First-principles data

With r²SCAN, we obtain for monoclinic nickel diphosphide (NiP2) a phonon entropy at 50 K of 3.0 J/(mol K), a phonon entropy at 100 K of 13.2 J/(mol K), a phonon entropy at 200 K of 39.3 J/(mol K), a phonon entropy at 298 K of 61.8 J/(mol K), a phonon entropy at 600 K of 108.9 J/(mol K) and a phonon entropy at 1000 K of 146.1 J/(mol K). Measurements on NiP2 (C2/c) find a standard entropy of 73.3 J/(mol K) (298 K).
Calculations on Chevrel-phase SrMo6S8 with r²SCAN yield a phonon entropy at 50 K of 39 J/(mol K), a phonon entropy at 100 K of 118 J/(mol K), a phonon entropy at 200 K of 285 J/(mol K), a phonon entropy at 298 K of 411 J/(mol K), a phonon entropy at 600 K of 656 J/(mol K) and a phonon entropy at 1000 K of 843 J/(mol K).
Calculations on orthorhombic CdGeAsP in I212121, No. 24 with r²SCAN yield a phonon entropy at 50 K of 18.8 J/(mol K), a phonon entropy at 100 K of 48.8 J/(mol K), a phonon entropy at 200 K of 98.4 J/(mol K), a phonon entropy at 298 K of 133.6 J/(mol K), a phonon entropy at 600 K of 200.0 J/(mol K) and a phonon entropy at 1000 K of 250.4 J/(mol K).
With r²SCAN, we obtain for cubic ruthenium diselenide (RuSe2) a phonon entropy at 50 K of 3.6 J/(mol K), a phonon entropy at 100 K of 19.8 J/(mol K), a phonon entropy at 200 K of 55.5 J/(mol K), a phonon entropy at 298 K of 81.6 J/(mol K), a phonon entropy at 600 K of 131.7 J/(mol K) and a phonon entropy at 1000 K of 169.5 J/(mol K). Measurements on it find a standard entropy of 80.07 J/(mol K) (298.15 K, adiabatic calorimetry from 5 K).
With r²SCAN, we obtain for monoclinic Sr2Ag(BO3)2 in C2/m, No. 12 a phonon entropy at 50 K of 20 J/(mol K), a phonon entropy at 100 K of 69 J/(mol K), a phonon entropy at 200 K of 160 J/(mol K), a phonon entropy at 298 K of 230 J/(mol K), a phonon entropy at 600 K of 382 J/(mol K) and a phonon entropy at 1000 K of 510 J/(mol K).
Calculations on rhombohedral AlSiS in R-3m, No. 166 with r²SCAN+rVV10 yield a phonon entropy at 50 K of 3.9 J/(mol K), a phonon entropy at 100 K of 16.2 J/(mol K), a phonon entropy at 200 K of 43.2 J/(mol K), a phonon entropy at 298 K of 66.0 J/(mol K), a phonon entropy at 600 K of 113.1 J/(mol K) and a phonon entropy at 1000 K of 150.0 J/(mol K).
Calculations on Ti3AlC2 in P63/mmc with r²SCAN yield a phonon entropy at 50 K of 1.8 J/(mol K), a phonon entropy at 100 K of 15.0 J/(mol K), a phonon entropy at 200 K of 56.4 J/(mol K), a phonon entropy at 298 K of 96.0 J/(mol K), a phonon entropy at 600 K of 184.2 J/(mol K) and a phonon entropy at 1000 K of 256.8 J/(mol K).
Calculations on orthorhombic FePd5 in Cmmm, No. 65 with r²SCAN yield a phonon entropy at 50 K of 19.8 J/(mol K), a phonon entropy at 100 K of 72.0 J/(mol K), a phonon entropy at 200 K of 156.6 J/(mol K), a phonon entropy at 298 K of 212.4 J/(mol K), a phonon entropy at 600 K of 314.4 J/(mol K) and a phonon entropy at 1000 K of 390.6 J/(mol K).
Calculations on KAuSe2 in P4/mbm with r²SCAN+rVV10 yield a phonon entropy at 50 K of 27.6 J/(mol K), a phonon entropy at 100 K of 68.8 J/(mol K), a phonon entropy at 200 K of 127.6 J/(mol K), a phonon entropy at 298 K of 165.2 J/(mol K), a phonon entropy at 600 K of 233.6 J/(mol K) and a phonon entropy at 1000 K of 284.0 J/(mol K).
Calculations on tetragonal SrHBr (strontium hydride bromide) in P4/nmm, No. 129 with r²SCAN yield a phonon entropy at 50 K of 13.5 J/(mol K), a phonon entropy at 100 K of 37.5 J/(mol K), a phonon entropy at 200 K of 69.0 J/(mol K), a phonon entropy at 298 K of 90.0 J/(mol K), a phonon entropy at 600 K of 133.5 J/(mol K) and a phonon entropy at 1000 K of 169.2 J/(mol K).
Calculations on tetragonal CsAs4F13 in I-4, No. 82 with r²SCAN yield a phonon entropy at 50 K of 106 J/(mol K), a phonon entropy at 100 K of 239 J/(mol K), a phonon entropy at 200 K of 436 J/(mol K), a phonon entropy at 298 K of 578 J/(mol K), a phonon entropy at 600 K of 862 J/(mol K) and a phonon entropy at 1000 K of 1084 J/(mol K).
Calculations on monoclinic NaGe2VO6 in C2/c, No. 15 with r²SCAN+U yield a phonon entropy at 50 K of 9 J/(mol K), a phonon entropy at 100 K of 40 J/(mol K), a phonon entropy at 200 K of 116 J/(mol K), a phonon entropy at 298 K of 182 J/(mol K), a phonon entropy at 600 K of 327 J/(mol K) and a phonon entropy at 1000 K of 447 J/(mol K).
Calculations on rhombohedral InZr2(PO4)3 in R-3c, No. 167 with r²SCAN yield a phonon entropy at 50 K of 49 J/(mol K), a phonon entropy at 100 K of 121 J/(mol K), a phonon entropy at 200 K of 254 J/(mol K), a phonon entropy at 298 K of 362 J/(mol K), a phonon entropy at 600 K of 607 J/(mol K) and a phonon entropy at 1000 K of 815 J/(mol K).
Calculations on SrZnPdF6 in P312 with r²SCAN yield a phonon entropy at 50 K of 26.1 J/(mol K), a phonon entropy at 100 K of 80.1 J/(mol K), a phonon entropy at 200 K of 179.1 J/(mol K), a phonon entropy at 298 K of 254.7 J/(mol K), a phonon entropy at 600 K of 401.4 J/(mol K) and a phonon entropy at 1000 K of 513.9 J/(mol K).
Calculations on monoclinic Ba(SCN)2 (barium thiocyanate) in C2/c, No. 15 with r²SCAN yield a phonon entropy at 50 K of 35.7 J/(mol K), a phonon entropy at 100 K of 84.0 J/(mol K), a phonon entropy at 200 K of 154.0 J/(mol K), a phonon entropy at 298 K of 203.7 J/(mol K), a phonon entropy at 600 K of 303.1 J/(mol K) and a phonon entropy at 1000 K of 383.6 J/(mol K).
With r²SCAN+rVV10, we obtain for tetragonal BaAl2S4 (barium aluminum sulfide) in I422, No. 97 a phonon entropy at 50 K of 21.7 J/(mol K), a phonon entropy at 100 K of 64.4 J/(mol K), a phonon entropy at 200 K of 138.6 J/(mol K), a phonon entropy at 298 K of 195.3 J/(mol K), a phonon entropy at 600 K of 307.3 J/(mol K) and a phonon entropy at 1000 K of 394.8 J/(mol K).
With r²SCAN, we obtain for monoclinic ThTa2O7 in C2/m, No. 12 a phonon entropy at 50 K of 17 J/(mol K), a phonon entropy at 100 K of 56 J/(mol K), a phonon entropy at 200 K of 136 J/(mol K), a phonon entropy at 298 K of 204 J/(mol K), a phonon entropy at 600 K of 352 J/(mol K) and a phonon entropy at 1000 K of 473 J/(mol K).
Calculations on tetragonal AgInTe2 (silver indium ditelluride) in P-4m2, No. 115 with r²SCAN+rVV10 yield a phonon entropy at 50 K of 46.8 J/(mol K), a phonon entropy at 100 K of 94.0 J/(mol K), a phonon entropy at 200 K of 155.6 J/(mol K), a phonon entropy at 298 K of 194.0 J/(mol K), a phonon entropy at 600 K of 262.8 J/(mol K) and a phonon entropy at 1000 K of 313.6 J/(mol K).
Calculations on tetragonal Ba2Mn3As2O2 in I4/mmm, No. 139 with r²SCAN yield a phonon entropy at 50 K of 29.7 J/(mol K), a phonon entropy at 100 K of 98.1 J/(mol K), a phonon entropy at 200 K of 214.2 J/(mol K), a phonon entropy at 298 K of 294.3 J/(mol K), a phonon entropy at 600 K of 445.5 J/(mol K) and a phonon entropy at 1000 K of 558.9 J/(mol K).
With r²SCAN, we obtain for monoclinic Sr6Y2Al4O15 in C2, No. 5 a phonon entropy at 50 K of 54 J/(mol K), a phonon entropy at 100 K of 178 J/(mol K), a phonon entropy at 200 K of 418 J/(mol K), a phonon entropy at 298 K of 610 J/(mol K), a phonon entropy at 600 K of 1015 J/(mol K) and a phonon entropy at 1000 K of 1345 J/(mol K).
With r²SCAN, we obtain for orthorhombic Sc9Ni5Ge8 in Immm, No. 71 a phonon entropy at 50 K of 46 J/(mol K), a phonon entropy at 100 K of 196 J/(mol K), a phonon entropy at 200 K of 477 J/(mol K), a phonon entropy at 298 K of 673 J/(mol K), a phonon entropy at 600 K of 1043 J/(mol K) and a phonon entropy at 1000 K of 1320 J/(mol K).
Calculations on orthorhombic La4O4Se2S in Amm2, No. 38 with r²SCAN yield a phonon entropy at 50 K of 34 J/(mol K), a phonon entropy at 100 K of 107 J/(mol K), a phonon entropy at 200 K of 234 J/(mol K), a phonon entropy at 298 K of 327 J/(mol K), a phonon entropy at 600 K of 507 J/(mol K) and a phonon entropy at 1000 K of 645 J/(mol K).
Calculations on monoclinic K2Nb3O5Cl7 in C2/c, No. 15 with r²SCAN yield a phonon entropy at 50 K of 85 J/(mol K), a phonon entropy at 100 K of 207 J/(mol K), a phonon entropy at 200 K of 403 J/(mol K), a phonon entropy at 298 K of 542 J/(mol K), a phonon entropy at 600 K of 814 J/(mol K) and a phonon entropy at 1000 K of 1025 J/(mol K).
With r²SCAN+rVV10, we obtain for monoclinic Mn2TaS6 in C2/m, No. 12 a phonon entropy at 50 K of 25.2 J/(mol K), a phonon entropy at 100 K of 73.8 J/(mol K), a phonon entropy at 200 K of 172.8 J/(mol K), a phonon entropy at 298 K of 248.4 J/(mol K), a phonon entropy at 600 K of 396.0 J/(mol K) and a phonon entropy at 1000 K of 508.5 J/(mol K).